DFT results

DFT-r2SCAN run on Rh6SrSe8 (R-3, no. 148) finished: formation energy from the elements = -0.62 eV atom⁻¹
r2SCAN+rVV10 with HSE06 band edges run on monoclinic Al2O3(100) on a cubic ZnS(110) substrate finished: valence-band edge of the film above that of the substrate = -1.16 eV, conduction-band edge of the film above that of the substrate = 2.08 eV
DFT-r2SCAN run on CdPbCs2Se4 (C2, no. 5) finished: D_calc = 4.83 g/cm3, E_compound − E_competing phases = 81 meV atom⁻¹, E_coh per atom = 2.81 eV atom⁻¹
DFT-r2SCAN run on InTa2B (P63/mmc, no. 194) finished: L* = 73, CIE a* = 2, b* value = 1, chroma (C*ab) = 2
DFT-r2SCAN run on LaCo8Si5 (I4/mcm) finished: saturation magnetisation μ_0M_s = 0.60 T, DOS spin polarization at EF = 70 %
DFT-r2SCAN run on Pd5Sr4P5 (Cmcm, no. 63) finished: average volume per atom = 20.3 Å³ per atom; vs observed: volume = 20.08 Å³/atom (diffraction)
PET-OMAD-S (machine-learned potential) run on ZrHgCuAgS4 (I-4, no. 82) finished: lowest Γ-point phonon frequency excluding acoustic modes (imaginary reported as negative) = 37.24 cm^-1
DFT-r2SCAN run on AuNi4Nb (F-43m, no. 216) finished: plasma energy = 2.26 eV, r.m.s. Fermi speed = 2.14 ×10⁵ m/s, ρ·λ = 22.7 ×10⁻¹⁶ Ω m²
DFT-r2SCAN run on In2ZnAg3 (C2/c, no. 15) finished: average Bader volume per Ag atom = 19.5 Å3, average Bader volume per Zn atom = 15.2 Å3, average Bader volume per In atom = 20.2 Å3
r2SCAN+rVV10 run on CuYTe2 (P3m1, no. 156) finished: magnetic moment = 0.00 μB/atom
DFT-PBEsol run on Pd5YGe2 (Immm, no. 71) finished: formation energy from the elements = -0.69 eV atom⁻¹
DFT-HSE06 run on ZnY2O4 (C2/m, no. 12) finished: calculated lowest direct bandgap = 4.63 eV, calculated electronic band gap Eg with SOC included = 4.63 eV
DFT-r2SCAN run on Hg3NaRb4F12 (Im-3m, no. 229) finished: incompressibility = 48 GPa
DFT-HSE06 run on RbClF2 (R-3m, no. 166) finished: calculated band gap = 5.34 eV
r2SCAN+rVV10 run on PbIn2ThBr8 (P2/m) finished: principal EFG component Vzz at the Th site = -18.0 ×10²¹ V/m², (Vxx − Vyy)/Vzz at the Th site = 0.85, magnitude of the Th quadrupole coupling constant = 1352 MHz, frequency of the uppermost Th NQR line = 367 MHz
HSE06 with spin–orbit coupling run on CdMg3Te4 (P-43m, no. 215), p-type carriers finished: thermoelectric power at 900 K and a carrier density of 1e+18 cm⁻³ = 680 μV/K, thermoelectric power at 900 K and a carrier density of 1e+19 cm⁻³ = 482 μV/K, thermoelectric power at 900 K and a carrier density of 1e+20 cm⁻³ = 288 μV/K, thermoelectric power at 900 K and a carrier density of 1e+21 cm⁻³ = 123 μV/K